Computed values

## BaCoS2 in P-1
r2SCAN results
atomic volume: 23.1 A^3/atom
measured: BaCoS2 (Cmme): volume 23.37 Å³/atom (diffraction)

## Fe5Ni6Zn in Immm, no. 71
r2SCAN results
elastic stiffness C44: 110 GPa
elastic stiffness C55: 113 GPa
elastic stiffness C66: 115 GPa

## BiTeO3I in P21/c, Sn substituting for Bi, 1 in 4
PBEsol results
remark: doubtful: it includes the strain energy of another functional's geometry
substitutional energy: 0.87 eV

## C20H10N4O2 in P-1, no. 2
r2SCAN+rVV10 shifted to the HSE06 gap results
refractive index in the long-wavelength limit: 2.12
optical permittivity ε_opt: 4.49
optical constant n at 589 nm: 2.67
double refraction at long wavelengths: 0.901
double refraction for 589 nm light: 2.080
direct absorption onset at α = 1 μm⁻¹: 1.84 eV

## CaIn6Ga2 in C2/m, no. 12
r2SCAN results
elastic stiffness C11: 49.0 GPa
elastic stiffness C12: 43.0 GPa
elastic stiffness C13: 36.6 GPa
elastic stiffness C22: 62.7 GPa
elastic stiffness C23: 34.0 GPa
elastic stiffness C33: 50.9 GPa

## Pmc21 ScAlN2(010) [wurtzite (10-10)]/Fm-3m Na2O(111) junction
r2SCAN+rVV10 with HSE06 band edges results
barrier height for holes going from ScAlN2 to Na2O: 1.85 eV
barrier height for electrons going from Na2O to ScAlN2: 2.46 eV

## YNiGa3Al in Cmcm, no. 63
r2SCAN results
bare Drude plasma energy: 4.66 eV
minimum Drude plasma frequency over polarization directions: 3.27 eV
energy of the lowest plasmon mode: 14.75 eV
plasmonic FOM (−Re ε/Im ε) at 633 nm: 0.06
percentage of solar radiation absorbed by an opaque slab: 37 %
T_vis of a 10 nm film: 17 %

## Ti6MoZn5 in Cmmm
r2SCAN results
average QTAIM charge of Ti: 1.14 e
average QTAIM charge of Mo: -1.45 e
average QTAIM charge of Zn: -1.08 e

## TiNb2Au in P4mm
r2SCAN results
Ti 3d electron count per atom (filled states): 2.8
centre of gravity of the occupied Ti 3d states with respect to the Fermi energy: -1.43 eV
Nb 4d electron count per atom (filled states): 4.4
centre of gravity of the occupied Nb 4d states with respect to the Fermi energy: -1.77 eV
Au 5d electron count per atom (filled states): 9.5
centre of gravity of the occupied Au 5d states with respect to the Fermi energy: -5.35 eV

## KHTeOF4 in P21, (10-1) surface, ending in 2 F over Te, from the bulk band edges
r2SCAN results
surface ionization potential (IP): 7.50 eV

## MgZnO2 in C2/m, no. 12, pressure: 2.5 GPa
revTPSS results
calculated minimum direct band gap: 2.501 eV
measured: MgZnO2 (alloy, P63mc): band gap 4.5 eV (film)

## Na2ZrMo3O12 in C2/c, no. 15
r2SCAN results
E above hull: 7 meV per atom
E_coh: 5.70 eV/atom
mass density: 4.56 g/cc

## CoTe6O13 in P-1, no. 2
r2SCAN+U results
maximum phonon frequency: 788 cm-1
highest long-wavelength LO phonon frequency ωLO: 785 cm-1
average phonon frequency: 324 cm-1
Debye temperature from the first moment of the phonon density of states: 622 K
width of the largest phonon bandgap: 43 cm-1
vibrational zero-point energy: 60.3 meV per atom

## CaMnSn in P4/nmm, no. 129, 600 K
r2SCAN results
κL,a: 2.4 W/(m K)
κL,b: 2.4 W/(m K)
lattice thermal conductivity along the c axis: 1.6 W/(m K)

## Hg3In3As2PSe3 in Cm, no. 8, +4.5% equibiaxial strain in (010), other strain components zero
HISS+SOC results
calculated energy gap: 0.25 eV

## La3GeS2 (11-20) in P-3m1, no. 164, 4.2 Å thin film
HSE06 results
work function Φ: 2.46 eV